Simulation summary

r²SCAN gives Zn4PtO5 (P42/mmc) a density of 7.40 g/cm³, an energy above competing phases of 45 meV/atom and a cohesive energy of 3.95 eV/atom. r²SCAN+rVV10 predicts that tetragonal EuMnBi2 (I4/mmm, No. 139) has a density of 9.18 g/cm³. r²SCAN gives Lu2Rh2O7 pyrochlore a density of 8.83 g/cm³, a cohesive energy of 5.87 eV/atom and a states at Fermi level of 0.252 per eV per atom. r²SCAN gives PbHf(BO3)2 (R-3) a density of 6.80 g/cm³, an energy above competing phases of -4 meV/atom and a cohesive energy of 6.59 eV/atom. r²SCAN gives orthorhombic Sc2Mg (Cmcm, No. 63) a density of 2.64 g/cm³. r²SCAN+rVV10 predicts that KSi3P3 (Pbam) has a density of 2.22 g/cm³, an energy above competing phases of 3 meV/atom and a cohesive energy of 4.09 eV/atom. r²SCAN gives orthorhombic ZrCr2Se (Cmcm, No. 63) (remark: not the ground state; doubtful) a density of 7.235 g/cm³, a mean distance to the nearest neighbour of 2.325 Å, a lattice constant a of 3.894 Å, a lattice constant b of 9.299 Å, a lattice constant c of 6.952 Å and a mean distance from Cr to its 10 nearest neighbours of 2.759 Å. r²SCAN+rVV10 gives amorphous As39Ge26S35 (remark: a learned potential made the glass) a density of 3.885 g/cm³, a Young's modulus of 29.660 GPa, a mean coordination of 2.907, a mean bond length of 2.376 Å and a formation energy of -0.080 eV/atom. r²SCAN gives anatase-type tin(IV) oxide a density of 6.13 g/cm³, an energy above competing phases of 86 meV/atom and a cohesive energy of 4.76 eV/atom. Measurements on SnO2 (P42/mnm) find a cohesive energy of 1381.1 kJ/mol, or 4.7714 eV per atom (standard enthalpy of atomisation at 298 K). Measurements on SnO2 (phase not stated) find a density of 6950 kg/m³ (tetragonal). r²SCAN gives Y2RuO6 (P-1) a density of 5.57 g/cm³, an energy above competing phases of 31 meV/atom and a cohesive energy of 6.11 eV/atom. r²SCAN predicts that triclinic Hf4As8O27 (P1, No. 1) has a density of 4.14 g/cm³, an energy above competing phases of 45 meV/atom and a cohesive energy of 5.26 eV/atom. r²SCAN+rVV10 predicts that amorphous Si76Al24 oxide (remark: a learned potential made the glass) has a density of 2.289 g/cm³, a Young's modulus of 69.729 GPa, a mean coordination of the cations of 3.995, a mean bond length of 1.645 Å and a formation energy of -2.977 eV/atom. r²SCAN+rVV10 gives As-S-Se glass (40 at.% S and 17 at.% Se, balance As) (remark: a learned potential made the glass) a density of 3.59 g/cm³. r²SCAN+rVV10 predicts that Sr3LaScN4 (P21/c) has a density of 4.88 g/cm³, an energy above competing phases of 23 meV/atom and a cohesive energy of 4.96 eV/atom. r²SCAN+rVV10 gives Sb-Te glass (43 at.% Te, balance Sb) (remark: a learned potential made the glass) a density of 6.00 g/cm³. PBEsol predicts that cubic Sc4Os7Ge6 (Im-3m, No. 229) has a density of 12.22 g/cm³, an energy above competing phases of 46 meV/atom and a states at Fermi level of 0.91 per eV per atom. r²SCAN gives Ba2Pd4GaAs3 (P-4m2) a density of 7.84 g/cm³. PBEsol gives hexagonal Y3Zr3CoSb2 (P-62m, No. 189) a density of 6.68 g/cm³, an energy above competing phases of 81 meV/atom and a states at Fermi level of 1.76 per eV per atom. r²SCAN predicts that orthorhombic TaV3Cu2 (Amm2, No. 38) has a density of 9.405 g/cm³, a mean distance to the nearest neighbour of 2.573 Å, a lattice constant a of 3.286 Å, a lattice constant b of 3.959 Å, a lattice constant c of 12.51 Å and a mean distance from V to its 14 nearest neighbours of 2.784 Å. r²SCAN predicts that rhombohedral Sc2BiSe (R-3m, No. 166) has a density of 6.66 g/cm³, an energy above competing phases of 53 meV/atom, a cohesive energy of 4.50 eV/atom and a states at Fermi level of 0.52 per eV per atom. HSE06 gives monoclinic CdHg2Zn2S5 (Cm, No. 8) a density of 5.731 g/cm³, a mean distance to the nearest neighbour of 2.412 Å, a lattice constant a of 13.43 Å, a lattice constant b of 4.022 Å, a lattice constant c of 9.905 Å and a β of the conventional cell of 119.4 °. HSE06+D3 gives orthorhombic SiS2 (Ibam) a density of 1.955 g/cm³, a mean distance to the nearest neighbour of 2.126 Å, a lattice constant a of 5.564 Å, a lattice constant b of 10.18 Å, a lattice constant c of 5.534 Å and a mean distance from S to its 2 nearest neighbours of 2.126 Å. In experiments on it, the density is 2.02 g/cm³ (orthorhombic) and a = 5.564 Å (structure determination, on the paper's own axes). PBEsol predicts that rhombohedral Cs2H6GeO6 (R-3, No. 148) has a density of 4.060 g/cm³, a mean distance to the nearest neighbour of 1.294 Å, a lattice constant a of 7.069 Å and a mean distance from the Cs site to its 18 nearest neighbours of 3.117 Å. r²SCAN predicts that orthorhombic Pt3Si has a density of 17.16 g/cm³, an energy above competing phases of 72 meV/atom, a cohesive energy of 5.96 eV/atom and a states at Fermi level of 0.23 per eV per atom. Experimentally, it has a density of 17.19 g/cm³ (β, CFe3 type).